Computed values

r2SCAN + SOC run on Fe3Ir2Pt (space group P4/mmm) finished: magnetocrystalline anisotropy constant = -12.6 MJ/m³, magnetic anisotropy energy (MAE) = -2.1 meV per magnetic atom
DFT (r2SCAN) run on ordered Cr2Ga0.5Al0.5 (space group Cmmm) finished: resistivity–mean free path product along the worst axis = 216 ×10⁻¹⁶ Ω m²
DFT (r2SCAN) run on La6RhPt2 (space group P21/c) finished: distance to the convex hull = 29 meV atom⁻¹, atomisation energy per atom = 5.27 eV atom⁻¹, mass density = 7.82 g/cm^3, formation energy E_f calculated with spin–orbit coupling (SOC) = -0.774 eV atom⁻¹
HISS run on Y2AlSi2 (space group Immm) finished: near-Fermi-level density of states (DOS, window half-width ≈ 0.2 eV) = 0.341 states/eV per atom
DFT (r2SCAN) run on Cu3Al (space group I4/mmm) finished: 3d-projected local density of states at the Fermi level per eV per copper atom = 0.090, 3p-projected local density of states at the Fermi level per eV per aluminum atom = 0.44
r2SCAN0 run on orthorhombic dicadmium stannate finished: volume = 12.4 Å³/atom [lab value: volume 12.51 Å³/atom (diffraction)]
r2SCAN+U run on alpha-nickel(II) molybdate (remark: the magnetic order is undecided) finished: largest local moment = 1.69 μ_B, volume magnetization μ0M = 0.32 T, energy of the lowest non-ferromagnetic order relative to the ferromagnetic state = 0.0 meV per magnetic atom [lab value: ordered moment 1.62 μB (for Ni, 1.5 K, neutron powder diffraction)]
DFT (PBEsol) run on La4IrRh3Au2 (space group Cm) finished: near-Fermi-level density of states (DOS, window half-width ≈ 0.2 eV) = 0.655 states/eV per atom
DFT (r2SCAN) run on ordered Ga0.5Al0.5 (space group P-1) finished: elastic modulus c45 = -0.5 GPa, elastic modulus c46 = -0.4 GPa, elastic modulus c56 = 4.8 GPa
r2SCAN+rVV10 run on Sr6RhPt (space group Amm2) finished: elastic modulus c11 = 34.3 GPa, elastic modulus c12 = 18.2 GPa, elastic modulus c13 = 10.8 GPa, elastic modulus c22 = 51.6 GPa, elastic modulus c23 = 16.3 GPa, elastic modulus c33 = 29.4 GPa
r2SCAN+U+rVV10 run on RbMoBr6 (space group C2/c) finished: formation energy per atom = -0.87 eV atom⁻¹
r2SCAN+rVV10 run on CsI5 (space group Cmcm) finished: formation energy per atom = -0.61 eV atom⁻¹